{"formula": "L10 MnGa", "sg": "P4/mmm, no. 123", "xc": "r²SCAN", "formation energy per atom [eV/atom]": -0.24}
{"formula": "Rh-Al-Sn compound Rh2Al2Sn", "sg": "P-3m1, no. 164", "xc": "PBEsol", "formation energy per atom [eV/atom]": -0.65}
{"formula": "copper(II) aluminate", "sg": "P-42m, no. 111", "xc": "PBEsol+D3", "remark": "doubtful: it includes the strain energy of another functional's geometry", "formation energy per atom [eV/atom]": -2.09, "expt.": "CuAl2O4 (Fd-3m): formation enthalpy -1824 kJ/mol (powder, DSC of the reaction with CO)"}
{"formula": "silver copper palladium oxide (AgCuPdO2)", "sg": "P2, no. 3", "xc": "r²SCAN", "formation energy per atom [eV/atom]": -0.46}
{"formula": "Gd1.75La0.25Sn2O7", "sg": "Fd-3m", "case": "random alloy", "xc": "r²SCAN", "formation energy per atom [eV/atom]": -2.80}
{"formula": "BaTiO3", "sg": "Amm2", "xc": "r²SCANh", "formation energy per atom [eV/atom]": -3.43, "expt.": "BaTiO3 (P4mm): formation enthalpy -1659.8 kJ/mol (298 K)"}
{"formula": "Sr2CeOsO6", "sg": "P21/c", "xc": "r²SCAN", "formation energy per atom [eV/atom]": -2.70}
{"formula": "Cr3Mo3Si2", "sg": "R-3", "case": "2 + 2 superlattice", "xc": "PET-OMat-S (machine-learned potential)", "formation energy per atom [eV/atom]": -0.27}
{"formula": "Ru-Rh-Ni-Pt compound Ru2RhNi2Pt5", "sg": "R-3m, no. 166", "xc": "r²SCAN-L", "remark": "doubtful: it includes the strain energy of another functional's geometry", "formation energy per atom [eV/atom]": 0.20}
{"formula": "Mo-Pt-Co compound Mo2PtCo5", "sg": "Amm2, no. 38", "xc": "LDA", "remark": "doubtful: it includes the strain energy of another functional's geometry", "formation energy per atom [eV/atom]": -0.14}
{"formula": "Ga4SnSb2Se", "sg": "I-42m, no. 121", "xc": "r²SCAN+rVV10", "formation energy per atom [eV/atom]": -0.23}
{"formula": "Th-Co compound ThCo3", "sg": "R-3m, no. 166", "xc": "r²SCAN", "formation energy per atom [eV/atom]": -0.04}